Simulation summary

With DFT (r2SCAN), we obtain for Ba2AlAmO5 in P21 an EFG tensor eigenvalue V_zz for Al of -1.05 ×10²¹ V/m², a (V_xx − V_yy)/V_zz at the Al site of 0.63, a magnitude of C_Q(Al) of 3.74 MHz and a highest Al NQR frequency of 1.05 MHz. With r2SCANh, we obtain for gamma-germanium nitride in Fd-3m (using the r²SCAN-relaxed structure) a calculated smallest valence-to-conduction band separation at the same k-point of 3.43 eV. With r2SCAN+rVV10, we obtain for C8H24As6BiN2RbS12 in R-3 an EFG tensor eigenvalue V_zz for Rb of -8.03 ×10²¹ V/m², a (V_xx − V_yy)/V_zz at the Rb site of 0.00, a magnitude of C_Q(Rb) of 25.9 MHz, a highest Rb NQR frequency of 13.0 MHz, an EFG tensor eigenvalue V_zz for Bi of 2.97 ×10²¹ V/m² and a (V_xx − V_yy)/V_zz at the Bi site of 0.00. With DFT (r2SCAN), we obtain for samarium oxysulfide in P-3m1 (for T = 300 K) a phonon frequency at which cumulative κ_lat reaches 50% of the total of 68 cm^-1 and a phonon frequency at which cumulative κ_lat reaches 90% of the total of 142 cm^-1. Calculations on CsKTe in P4/nmm with hybrid DFT (HSE06) yield a formation enthalpy of -1.14 eV atom⁻¹. With DFT (r2SCAN), we obtain for CrO24P6Ti3 in R3 a closest P–O contact distance of 1.51 Å, a closest Cr–O contact distance of 1.78 Å and a closest Ti–O contact distance of 1.89 Å. With DFT (r2SCAN), we obtain for CaNb2O3(PO4)2 in C2/c a r2SCAN gap without SOC of 3.11 eV. With DFT (r2SCAN), we obtain for CoMnS4 in P2_1/c a maximum ρλ over the transport axes of 72.2 ×10⁻¹⁶ Ω m² and a transport spin polarisation of -18 %. Calculations on Fe3MnTa2 in P6_3/mmc with DFT (r2SCAN) yield a density of states at the Fermi energy including spin-orbit interaction of 0.76 per eV per atom and an E_coh (SOC) of 5.43 eV atom⁻¹. Calculations on zirconium at the lutetium position (Zr_Lu) in strontium lutetium oxide in Pnma (4c site (0.08, 0.25, 0.89), most favorable growth conditions for this defect) with r2SCAN with HSE06 band edges (remark: further charges may be stable) yield a defect formation energy at mid-gap of -1.33 eV. With the study of a defect (r2SCAN, against HSE06's band edges), we obtain for carbon at the sulfur position (C_S) in olivine-type Er2S4Zn a defect formation energy at mid-gap under the most favorable growth conditions of 3.82 eV and a defect formation energy E_f (most stable site, E_F at mid-gap, growth conditions favoring the defect) of 3.82 eV. With r2SCAN+U+rVV10, we obtain for Cl15MnPa6 in Fmm2 an electron DOS mass m_de of 14 m0, an effective density of states for electrons at T = 300 K of 1.3e+21 cm⁻³, an energy separation to the next conduction band of the same spin of 0.24 eV, an energy offset to the CBM of the other spin channel of 0.24 eV, a valence-band hole effective mass of 1.3 m0 and a density-of-states mass m_d* for holes of 3.3 m0. Calculations on pyrochlore La2Zr2O7(110) covered by cubic GaAs(110) with r2SCAN+rVV10 with HSE06 band edges yield a valence-band offset (GaAs minus La2Zr2O7) of 3.43 eV and a conduction-band offset (GaAs minus La2Zr2O7) of -0.816 eV. Calculations on GeAsSe in Pnna with r2SCAN+D4 yield an energy of exfoliation of 15.8 meV/Å² and an exfoliation energy E_exf (dispersion term omitted) of 5.35 meV/Å². Calculations on S2Se4Sn3Te2Ti in P3m1 (using the TiMo3S2Se4Te2 cell parameters) with HSE06+D3(BJ) yield an electronic density of states near the Fermi level (within about 0.4 eV) of 0.451 states/eV per atom. With r2SCAN+U+rVV10 shifted to the HSE06 gap, we obtain for Ti2I3Cl3 in Pm a real part of the refractive index at 589 nm with the electric field 19° off the a axis of 2.12, a refractive index at 589 nm at 46° to the c axis of 2.37 and a refractive index n_b at 589 nm of 2.48. With DFT-PBEsol, we obtain for CsAu3Se2 in P-3m1 a frequency of the lowest Γ-point optical mode (negative values denote imaginary frequencies) of 36.72 cm^-1. Calculations on Pt6AuSn in P4/mmm with DFT (r2SCAN) yield a volume-specific absorption cross-section σ_abs/V of a small sphere in H₂O (400–700 nm) of 14 μm²/μm³ and a volume-specific absorption cross-section σ_abs/V of a small sphere in H₂O (700–1350 nm) of 4.2 μm²/μm³. With DFT (r2SCAN), we obtain for CuGa2Y3 in Pnma a volume of 23.3 Å³/atom. Calculations on Ba3O2(AsO4) in Cmc21 with hybrid DFT (HSE06) yield a calculated bandgap of 1.15 eV. With DFT (r2SCAN), we obtain for Ga2LaMg4 in P4_2/mnm a maximum ρλ over the transport axes of 19.8 ×10⁻¹⁶ Ω m². Calculations on AgCa6Si2 in Immm with DFT (r2SCAN) yield a formation enthalpy of -0.35 eV atom⁻¹. Measurements on SiSe2 (Ibam) find a formation enthalpy of -180 kJ/mol (298 K, thermochemical tables). Calculations on SiSe2 in I-42d with MS1 (remark: doubtful: it includes the strain energy of another functional's geometry) yield a formation enthalpy of -0.41 eV atom⁻¹. With DFT (r2SCAN), we obtain for antiperovskite Mn3InN in Pm-3m a bulk modulus K of 103 GPa.